First-principles data

Formula; Symmetry; Case; measured; Theory; Remark; Result
tetragonal Ga2SiSe; I-42d; point defect N_Si; -; r²SCAN with HSE06 band edges; -; "ZPL energy for hole capture by the -1 charge state 1.04 eV; reorganization energy for hole capture by the q = -1 defect 0.62 eV; ⟨ħω⟩ (h⁺ capture, initial q = -1) 21 meV; Huang–Rhys factor S (lower bound, hole capture, q = -1) 29.7; classical barrier height Eb for nonradiative h⁺ capture at q = -1 0.07 eV"
Si2(CN2)N2; Aea2; O on N's site, site 8b at 0.03 0.09 0.06; -; DD-RSH-CAM; -; "ZPL energy for hole capture by the 0 charge state 3.78 eV; reorganization energy for hole capture by the q = 0 defect 2.73 eV; ⟨ħω⟩ (h⁺ capture, initial q = 0) 105 meV; Huang–Rhys factor S (lower bound, hole capture, q = 0) 26.0; classical barrier height Eb for nonradiative h⁺ capture at q = 0 0.10 eV"
orthorhombic RhYCa2; Amm2; -; -; r²SCAN+rVV10; -; "plasma energy 3.06 eV; rms band velocity at the Fermi level 4.46 ×10⁵ m/s; product of electrical resistivity ρ and carrier mean free path λ 25.1 ×10⁻¹⁶ Ω m²; lowest Drude plasma frequency 2.64 eV; maximum plasma frequency 3.28 eV; product of bulk resistivity and mean free path (ρ0λ) along the optimal axis 22.5 ×10⁻¹⁶ Ω m²"
AgZn2AlS4; I-42m; Ni on Zn's site; -; DD-RSH-CAM; -; "(0/−) defect level above the top of the valence band 3.74 eV; (0/−) defect level below the bottom of the conduction band 0.06 eV"
monoclinic TiZrI4; Cm; isolated sheet, 3-layer stack; -; rVV10; doubtful; conduction band minimum below the vacuum level 4.03 eV
orthorhombic Pt6CoFe2; Fmmm; -; -; DFT-r2SCAN; -; "elastic constant C44 96.4 GPa; elastic constant C55 151 GPa; elastic constant C66 103 GPa"
PuRhPdAu; Pmmm; -; -; DFT-r2SCAN; -; electronic DOS at the Fermi energy 0.45 per eV per atom
hexagonal zirconium disilicide; P6_222; -; ZrSi2 (Cmcm): volume = 16.71 Å³/atom (diffraction); DFT-PBEsol; -; volume 16.3 Å3/atom
CdZnTe2; P-4m2; at 300 K; Cd0.5Zn0.5Te (alloy, F-43m): thermal conductivity = 2.473 W/(m K) (295 K, photopyroelectric diffusivity and effusivity); r²SCAN+rVV10; -; "lattice component of thermal conductivity (κl) 5.6 W/m·K; lattice thermal conductivity κl in the absence of isotopic disorder 5.7 W/m·K; phonon thermal conductivity for a grain size of 100 nm 3.0 W/m·K; lattice thermal diffusivity (D_lat) 4.4 mm²/s; ρc_v 1.29 MJ/(m³ K); anharmonic phonon line width in % of frequency (heat-capacity-weighted average) 1.5"
Na6NiF8; Fm-3m; -; -; r²SCAN+U; -; Weiss temperature -1.1 K
rhombohedral Bi2InTe4; R3m; R3m chemical order, 10% hetero-pairs; -; rev-vdW-DF2; -; volume 33.3 Å3/atom
BaSnS3; C2/m; -; -; DFT-r2SCAN; -; "directionally averaged hole effective mass (harmonic mean) 1.134 m0; median of the energy distribution of optical transitions 6.241 eV"